DFT results

When A15 Cr3Ge (-4.5% (111) biaxial strain) is calculated with DFT-r2SCAN, the softest optical mode frequency at q = 0 (negative if unstable) is 171.9 cm⁻¹.

When CsRbMg2Sb2 (P4mm) is calculated with PET-MAD-S 1.6 (machine-learned potential), the softest optical mode frequency at q = 0 (negative if unstable) is 57.56 cm⁻¹, the orientation-averaged phonon thermal conductivity at 300 K is 2.077 W/mK, the κ_L perpendicular to c at 300 K is 2.738 W/mK, the κ_L,c(300 K) is 0.754 W/mK and the directionally averaged lattice thermal conductivity at 300 K without isotope scattering is 2.102 W/mK.

When Ga4AlN5 (I-4m2) is calculated with DFT-PBEsol, the softest optical mode frequency at q = 0 (negative if unstable) is 128.2 cm⁻¹.

When ordered Cu2ZrSe1.5S1.5 (Cm, No. 8) is calculated with PET-OMat-S+D3(BJ) (machine-learned potential), the softest optical mode frequency at q = 0 (negative if unstable) is 29.23 cm⁻¹.

We ran CHGNet 0.3.0 (machine-learned potential) on BaVAs2O8 (C2/m, No. 12) and found that its softest optical mode frequency at q = 0 (negative if unstable) is 32.80 cm⁻¹.

When rutile germanium oxide (uniaxially strained by +2% along [110], zero transverse strain) is calculated with r²SCAN+D3(BJ), the softest optical mode frequency at q = 0 (negative if unstable) is 171.1 cm⁻¹, the one-third of the trace of the high-frequency dielectric tensor is 4.044 and the directionally averaged long-wavelength refractive index is 2.011. When unstrained GeO2 (P42/mnm) is measured, the electronic permittivity is 4.1 (in the basal plane). When unstrained GeO2 (tetragonal, rutile, P42/mnm) is measured, the refractive index is 2.05.

We ran r²SCAN+rVV10 on PdGeS4 (P2/m) and found that its softest optical mode frequency at q = 0 (negative if unstable) is 129.9 cm⁻¹.

We ran DFT-r2SCAN on inverse Heusler Mn2FeGa (F-43m, No. 216) (-3% (001) biaxial strain) (remark: doubtful) and found that its softest optical mode frequency at q = 0 (negative if unstable) is 192.0 cm⁻¹.

We ran DFT-PBEsol on MgZn2O3 (P3m1, No. 156) (+1% (0001) biaxial strain) and found that its softest optical mode frequency at q = 0 (negative if unstable) is 81.95 cm⁻¹, its orientation-averaged phonon thermal conductivity at 300 K is 33.80 W/mK, its κ_L perpendicular to c at 300 K is 37.14 W/mK, its κ_L,c(300 K) is 27.11 W/mK and its directionally averaged lattice thermal conductivity at 300 K without isotope scattering is 36.29 W/mK.

When elemental selenium (Se) (C2/m, No. 12) (pressure: 4 GPa) is calculated with r²SCAN+D3(BJ), the softest optical mode frequency at q = 0 (negative if unstable) is 40.33 cm⁻¹.

We ran DFT (LDA) on ordered AlAs0.5Sb0.5 (P3m1, No. 156) and found that its softest optical mode frequency at q = 0 (negative if unstable) is 56.85 cm⁻¹.

We ran DFT (LDA) on ordered In0.5Al0.5BP2 (Pmm2, No. 25) and found that its softest optical mode frequency at q = 0 (negative if unstable) is 82.77 cm⁻¹.

We ran DFT-r2SCAN on ordered Cd0.5Zn0.5SnAs2 (I-4, No. 82) (pressure: 4.5 GPa) and found that its softest optical mode frequency at q = 0 (negative if unstable) is 45.08 cm⁻¹.

When ordered PbSe0.8Te0.2 (R-3m, No. 166) (pressure: 6 GPa) is calculated with PET-MAD-S 1.6 (machine-learned potential), the softest optical mode frequency at q = 0 (negative if unstable) is 36.89 cm⁻¹.

We ran HSEsol on K2ZrTaO6 (Fm-3m, No. 225) and found that its softest optical mode frequency at q = 0 (negative if unstable) is 151.9 cm⁻¹.

We ran MACE-MPA-0+D3(BJ) (machine-learned potential) on ordered Ca2NCl0.5I0.5 (P-6m2, No. 187) (pressure: 4 GPa) and found that its softest optical mode frequency at q = 0 (negative if unstable) is 77.63 cm⁻¹.